The electron affinity of radon is not positive, as its atom forms no stable anion.

The element thorium has an electron affinity of 59 kJ/mol.

For uranium, the electron affinity is 30 kJ/mol.